| Compound | Symmetry | System | Theory | Remark | Result | lab value |
|---|---|---|---|---|---|---|
| rhombohedral Cd3Zn4Se7 | R3m | - | PBEsol | - | lowest optical phonon at the zone centre (negative if imaginary) 21.39 cm⁻¹ | - |
| Hf4Cd2O | C2/m | - | r2SCAN | - | density 12.18 g/cm³; energy above competing phases 118 meV/atom; cohesive energy 5.16 eV/atom; states at Fermi level 0.68 per eV per atom | - |
| trigonal HfNb2C3 | P-3m1 | (10-11) facet, terminated by half a plane of C over Nb, C and Hf | r2SCAN | - | outer atoms move out from slab middle (C) -0.10 Å | - |
| Sr6AgAu5 | Cmmm | - | r2SCAN | - | mean Bader charge (Sr) 1.34 e; mean Bader charge (Ag) -1.05 e; mean Bader charge (Au) -1.40 e | - |
| monoclinic YBiO3 | C2/c | - | r2SCAN | - | nearest neighbours (Bi–O) 2.13 Å; nearest neighbours (Y–O) 2.23 Å | - |
| orthorhombic Mn2OF3 | Cmcm | - | r²SCAN+U | - | energy above hull 50 meV/atom; density 4.20 g/cm³ | - |
| Hg5I2 | C2/m | - | r²SCAN+rVV10 shifted to the HSE06 gap | - | computed onset above band gap 0.58 eV; onset of direct absorption at 10 per μm 1.63 eV; direct absorption at 589 nm 32 per μm; efficiency of an ideal solar cell 0.5 μm thick by direct absorption 12.9 % | - |
| trigonal HfZrNbS6 | P312 | atomically thin sheet, 4 monolayers | rVV10 | - | cleavage energy 0.44 J/m² | - |
| hexagonal TlSbO3 | P6322 | - | HSE06 | - | computed layer band gap 4.09 eV | - |
| rhombohedral InHfS2 | R3m | - | r2SCAN | - | quadrupole coupling size (Hf) 423 MHz; highest NQR line (Hf) 90.7 MHz | - |
| triclinic Na6AgF12 | P-1 | - | r2SCAN | - | density 3.07 g/cm³; energy above competing phases 33 meV/atom; cohesive energy 3.17 eV/atom | - |
| orthorhombic Ca2ZnP2 | Cmc21 | - | r2SCAN | - | rms displacement at 298 K (P, a) 0.079 Å; rms displacement at 298 K (P, b) 0.088 Å; rms displacement at 298 K (P, c) 0.097 Å | - |
| cubic In3GaSnSe3S | Pa-3 | - | r²SCAN+rVV10 | - | volume 27.1 Å³ per atom | - |
| tetragonal Rh2PdSi2 | P4/mbm | - | r2SCAN | - | plasma frequency 4.57 eV; rms Fermi velocity 5.32 ×10⁵ m/s; resistivity times mean free path 13.5 ×10⁻¹⁶ Ω m²; lowest plasma frequency 3.94 eV; highest plasma frequency 5.62 eV; resistivity times mean free path along best axis 9.41 ×10⁻¹⁶ Ω m² | - |
| orthorhombic Y2TeSe2 | Immm | Zr_Y defect | r²SCAN+rVV10 with HSE06 band edges | further charges may be stable | unpaired electrons (charge +1) 0.00; unpaired electrons (charge 0) 1 | - |
| cubic SrPtSi | P213 | - | PBEsol+SOC | - | superconducting temperature at other mu star (0.10) 0.00 K; superconducting temperature at other mu star (0.16) 0.00 K | - |
| trigonal LiCu2Se2 | P-3m1 | - | r2SCAN | - | colour CIELAB (L*) 39; colour CIELAB (a*) 10; colour CIELAB (b*) -10; colour CIELAB (C*) 14 | - |
| cubic NbCoRuAl | F-43m | - | r²SCAN+SOC | - | orbital moments (spins along c, Co) 0.044 μB; orbital moments (spins along c, Ru) 0.004 μB; orbital moments (spins along a, Co) 0.041 μB; orbital moments (spins along a, Ru) 0.004 μB | - |
| monoclinic La4BiAs2Se | P2/m | - | r²SCAN+rVV10 | - | band centre from the Fermi level (filled shells, Bi 6p) -2.08 eV; electrons per atom (filled shells, As 4s) 1.5; band centre from the Fermi level (filled shells, As 4s) -10.44 eV; electrons per atom (filled shells, As 4p) 3.8; band centre from the Fermi level (filled shells, As 4p) -2.52 eV; electrons per atom (filled shells, Se 4p) 4.6 | - |
| rhombohedral SnNb3(PO4)6 | R3 | - | r2SCAN | - | field gradient Vzz (Sn) 0.76 ×10²¹ V/m²; field gradient's asymmetry (Sn) 0.00 | - |
| La2SiO5 (010) [P21/c]/RbDyS2 (10-14) [R-3m] | - | - | r²SCAN+rVV10 | - | work of separation 0.790 J/m²; shortest distance across 2.17 Å; interface dipole 0.101 eV | - |
| trigonal Ba3Te2Se | P-3m1 | - | r²SCAN+SOC | - | undoped conductivity over relaxation time (a, 900 K) 0.00017 ×10¹⁸ per Ω m s; undoped conductivity over relaxation time (c, 900 K) 0.00015 ×10¹⁸ per Ω m s | - |
| tetragonal LiAlO2 (lithium aluminium oxide) | I-42d | temperature: 300 | r2SCAN | - | lattice thermal conductivity in its best direction at 300 K by the Boltzmann equation in r2SCAN 37.56 W/(m K); mean lattice thermal conductivity with one isotope of each element at 300 K by the Boltzmann equation in r2SCAN 30.58 W/(m K); share of the heat-carrying phonons' scattering that is by four-phonon collisions at 300 K by the Boltzmann equation in r2SCAN 5.0 %; free path beyond which half of the heat is carried at 300 K by the Boltzmann equation in r2SCAN 38.9 nm; lattice thermal conductivity along a at 300 K by the Boltzmann equation in r2SCAN 26.27 W/(m K); lattice thermal conductivity along b at 300 K by the Boltzmann equation in r2SCAN 26.27 W/(m K) | LiAlO2 (P41212): thermal conductivity = 13.5 W/(m K) (300 K, experimental value quoted from Ortiz et al.) |
| monoclinic Cs2Pt(CO3)2 | C2/m | - | r2SCAN | - | electrons per atom (filled shells, O 2p) 4.8; band centre from the valence band top (filled shells, O 2p) -4.54 eV | - |